First-principles data

With r2SCAN+rVV10, we obtain for Cr₂O₃ (01-12) (R-3c) on HfO₂ (110) (Fm-3m) a work of separation of 2.16 J/m², a shortest distance across of 1.93 Å and an interface dipole of 0.56 eV.

Calculations on B2 CoGa in Pm-3m ((111)-plane biaxial strain: +2%) with MACE-MPA-0 (machine-learned potential) yield a volume of 12 Å³/atom. Measurements on unstrained CoGa (Pm-3m) find a volume of 11.98 Å³/atom (diffraction).

Calculations on La₂NiPt₃Al₄ in P-4m2 with DFT (r2SCAN) (remark: elastically unstable) yield an elastic constant (C11) of 158 GPa, an elastic constant (C12) of 89.9 GPa, an elastic constant (C13) of 106 GPa, an elastic constant (C33) of 157 GPa, an elastic constant (C44) of 19.9 GPa and an elastic constant (C66) of -3.8 GPa.

Calculations on Sr₃Al₃Si₂ in Cmcm with DFT (r2SCAN) yield an electrons per atom (filled shells, Al 3p) of 2.6, a band centre from the Fermi level (filled shells, Al 3p) of -2.53 eV, an electrons per atom (filled shells, Si 3p) of 3.5 and a band centre from the Fermi level (filled shells, Si 3p) of -2.76 eV.

With DFT (r2SCAN), we obtain for TiV5Fe6 in Cmmm a field gradient Vzz (Ti) of 0.08 ×10²¹ V/m², a field gradient's asymmetry (Ti) of 0.74, a quadrupole coupling size (Ti) of 0.493 MHz and a highest NQR line (Ti) of 0.100 MHz.

Calculations on KPd₄Se₂Cl₄ in P-42m with DFT (r2SCAN) yield an energy of formation of -0.8 eV/atom.

Calculations on CaPb in P4/mmm with DFT (r2SCAN) yield an absorption of a small sphere in water (400 to 700 nm) of 29 μm²/μm³ and an absorption of a small sphere in water (700 to 1350 nm) of 3.0 μm²/μm³.

With DFT (r2SCAN), we obtain for VPbO₂ in R-3m (uniaxial [1-100] strain of +3%, laterally clamped) a density of states within about 0.2 eV of the Fermi level of 0.442 states/eV per atom, a mean Fermi velocity of 3.575 10⁵ m/s, a spin polarisation near the Fermi level of 83.26 %, a largest spin moment on one atom of 1.611 μB and a uniaxial stress, positive in tension of 1.683 GPa.

Calculations on Y₄Cu₆MnS₁₀ in P-1 with DFT (r2SCAN) yield a hole mass (at 21° from [101]) of 1.1 m_e, a hole mass (at 18° from b) of 3.0 m_e and a hole mass (at 18° from [11−1]) of 6.7 m_e.

Calculations on the (331) surface of MnTe in F-43m with DFT (r2SCAN) (remark: may be polar) yield a surface energy of 0.5 J/m2.

Calculations on BaMgF₄ (barium magnesium fluoride) in Cmc2₁ with DFT (r2SCAN) (remark: signs depend on the cell's orientation) yield a piezoelectric strain coefficient (d15) of 0.4 pC/N, a piezoelectric strain coefficient (d24) of 21.9 pC/N, a piezoelectric strain coefficient (d31) of 4.8 pC/N, a piezoelectric strain coefficient (d32) of -2.2 pC/N and a piezoelectric strain coefficient (d33) of -9.0 pC/N.

Calculations on Sc₅Pt₆Sn in Immm with DFT (r2SCAN) yield an elastic constant (C11) of 218 GPa, an elastic constant (C12) of 123 GPa, an elastic constant (C13) of 104 GPa, an elastic constant (C22) of 180 GPa, an elastic constant (C23) of 134 GPa and an elastic constant (C33) of 193 GPa.

With r2SCAN+U, we obtain for CaAgCuF6 in P-1 a calculated least direct gap of 0.95 eV.

With r2SCAN+rVV10, we obtain for CaZn₂As₂ (0001) (P-3m1) on BN (110) (F-43m) a work of separation of 0.723 J/m², a shortest distance across of 2.13 Å and an interface dipole of 0.109 eV.

Calculations on a ZnₓMg₁₋ₓTe (x = 0.9375)/AlAs₁₋ₓSbₓ (x = 0.8125) heterostructure on AlAs₀.₁₈₇₅Sb₀.₈₁₂₅(110) with HSE06 + SOC yield a hole barrier from the first layer into the second of -0.365 eV, a calculated first layer's gap of 2.007 eV and a calculated second layer's gap of 1.495 eV.

With DFT (r2SCAN), we obtain for MgSn(AsO₄)₂ in C2/m a hole mass (along b) of 0.92 m_e and a hole mass (at 2° from the normal to the bc plane) of 6.5 m_e.